First-principles data

DFT (r2SCAN) run on Zr4CuZn (space group P4/mmm) finished: cell volume per atom = 20 A^3/atom
r2SCANh run on spinel CdIn2O4 (space group Fd-3m) finished: cell volume per atom = 14 A^3/atom [observed: volume 13.75 Å³/atom (diffraction)]
r2SCAN+D4 run on C6Cl2N2S4 (space group P2_1/c) finished: cell volume per atom = 17 A^3/atom [observed: volume 16.90 Å³/atom (293 K, diffraction)]
DFT (r2SCAN) run on Ir3Ru3W2 (space group Amm2) finished: cell volume per atom = 14 A^3/atom
r2SCAN+D3(BJ) run on CsNaO2Zn (space group C2/c) finished: cell volume per atom = 16 A^3/atom
r2SCAN+rVV10 run on FrI2Tl (space group R-3m) finished: cell volume per atom = 50 A^3/atom
HSE12s run on Rh2NiAl3 (space group P4/mmm) finished: cell volume per atom = 13 A^3/atom
DFT (r2SCAN) run on Zr2ZnGe (space group P21/m) finished: cell volume per atom = 19 A^3/atom